Calculated properties

With isotropic Eliashberg theory in PBEsol, we obtain for Li2IrGe (space group F-43m) a Tc (isotropic Migdal–Eliashberg) of 0.4 K.
Calculations on ScAgHg2 (space group Fm-3m) with isotropic Eliashberg theory in PBEsol yield a Tc (isotropic Migdal–Eliashberg) of 0.5 K.
With isotropic Eliashberg theory in PBEsol, we obtain for trigonal Tc2Pd4N (space group P3m1, no. 156) a Tc (isotropic Migdal–Eliashberg) of 0.4 K.
Calculations on hexagonal OsB2 with isotropic Eliashberg theory in PBEsol yield a Tc (isotropic Migdal–Eliashberg) of 4.7 K. In the lab, OsB2 (Pmmn) shows a superconducting temperature of 2.1 K (by heat capacity, on a single crystal).
With isotropic Eliashberg theory in PBEsol, we obtain for cubic Ca2Rh (space group Fm-3m, no. 225) a Tc (isotropic Migdal–Eliashberg) of 0.0 K.
With isotropic Eliashberg theory in PBEsol, we obtain for TaH2 (space group Fm-3m) a Tc (isotropic Migdal–Eliashberg) of 4.6 K.
With isotropic Eliashberg theory in PBEsol, we obtain for tetragonal BaRh2Ge2 (space group I4/mmm, no. 139) a Tc (isotropic Migdal–Eliashberg) of 0.0 K.
Calculations on rhombohedral Pd4Ga3Si (space group R3, no. 146) with isotropic Eliashberg theory in PBEsol yield a Tc (isotropic Migdal–Eliashberg) of 0.0 K.
With isotropic Eliashberg theory in PBEsol, we obtain for hexagonal Mg6AuPb2 (space group P-62m, no. 189) a Tc (isotropic Migdal–Eliashberg) of 0.1 K.
Calculations on trigonal PtAg4AlO2 (space group P-3m1, no. 164) with isotropic Eliashberg theory in PBEsol yield a Tc (isotropic Migdal–Eliashberg) of 0.0 K.
Calculations on tetragonal SrGa7 (space group P4/mmm, no. 123) with isotropic Eliashberg theory in PBEsol yield a Tc (isotropic Migdal–Eliashberg) of 0.4 K.
With isotropic Eliashberg theory in PBEsol, we obtain for PbAs (space group Fm-3m) a Tc (isotropic Migdal–Eliashberg) of 1.8 K.
Calculations on cubic PaP (space group Fm-3m, no. 225) with isotropic Eliashberg theory in PBEsol yield a Tc (isotropic Migdal–Eliashberg) of 0.0 K.
With isotropic Eliashberg theory in PBEsol, we obtain for monoclinic Mg2IrH4 (space group C2/m, no. 12) a Tc (isotropic Migdal–Eliashberg) of 6.2 K.
Calculations on rhombohedral CuS2 (space group R-3m, no. 166) with isotropic Eliashberg theory in PBEsol yield a Tc (isotropic Migdal–Eliashberg) of 0.6 K. In experiments on CuS2 (pyrite, Pa-3), the superconducting temperature is 1.5 K (single crystal, electrical resistivity).
Calculations on cubic YRu (space group Pm-3m, no. 221) with isotropic Eliashberg theory in PBEsol yield a Tc (isotropic Migdal–Eliashberg) of 0.0 K.
With isotropic Eliashberg theory in PBEsol, we obtain for cubic LaRhBi (space group F-43m, no. 216) a Tc (isotropic Migdal–Eliashberg) of 14.1 K.
With isotropic Eliashberg theory in PBEsol, we obtain for hexagonal LaPtIn (space group P-62m, no. 189) a Tc (isotropic Migdal–Eliashberg) of 0.5 K.
With isotropic Eliashberg theory in PBEsol, we obtain for tetragonal MoReAl2Ge2 (space group P4mm, no. 99) a Tc (isotropic Migdal–Eliashberg) of 0.0 K.
Calculations on tetragonal Nb2MoB2 (space group P4/mbm, no. 127) with isotropic Eliashberg theory in PBEsol yield a Tc (isotropic Migdal–Eliashberg) of 0.0 K.
With isotropic Eliashberg theory in PBEsol, we obtain for orthorhombic MgIn2 (space group Cmmm, no. 65) a Tc (isotropic Migdal–Eliashberg) of 1.2 K.
With isotropic Eliashberg theory in PBEsol, we obtain for CuSe2 (space group Pnnm) a Tc (isotropic Migdal–Eliashberg) of 0.8 K. In the lab, CuSe2 (Pa-3) shows a superconducting temperature of 2.4 K (by resistivity and specific heat, on a single crystal).
Calculations on rhombohedral TaNbC2 (space group R-3m, no. 166) with isotropic Eliashberg theory in r2SCAN yield a Tc (isotropic Migdal–Eliashberg) of 12.6 K.
Calculations on L10 PtZn (space group P4/mmm, no. 123) with isotropic Eliashberg theory in PBEsol yield a Tc (isotropic Migdal–Eliashberg) of 0.0 K.
With isotropic Eliashberg theory in PBEsol, we obtain for tetragonal ZrSiTe (space group P4/nmm, no. 129) a Tc (isotropic Migdal–Eliashberg) of 0.0 K.
Calculations on CaY2SbPo2 (space group P-3m1) with isotropic Eliashberg theory in PBEsol yield a Tc (isotropic Migdal–Eliashberg) of 0.0 K.
Calculations on tetragonal Sr2Cd (space group I4/mmm, no. 139) with isotropic Eliashberg theory in PBEsol yield a Tc (isotropic Migdal–Eliashberg) of 0.0 K.
With isotropic Eliashberg theory in PBEsol, we obtain for tetragonal Ti2AgAl (space group I4/mmm, no. 139) a Tc (isotropic Migdal–Eliashberg) of 2.5 K.
Calculations on hexagonal AcAu2 (space group P6/mmm, no. 191) with isotropic Eliashberg theory in PBEsol yield a Tc (isotropic Migdal–Eliashberg) of 0.2 K.
With isotropic Eliashberg theory in PBEsol, we obtain for B1 ZrN a Tc (isotropic Migdal–Eliashberg) of 8.4 K. In the lab, it shows a superconducting temperature of 10.7 K (NaCl structure, approximate).
Calculations on rhombohedral Th2SnPo (space group R-3m, no. 166) with isotropic Eliashberg theory in PBEsol yield a Tc (isotropic Migdal–Eliashberg) of 0.0 K.
With isotropic Eliashberg theory in PBEsol, we obtain for Rh3CdIn2 (space group P-3m1) a Tc (isotropic Migdal–Eliashberg) of 0.0 K.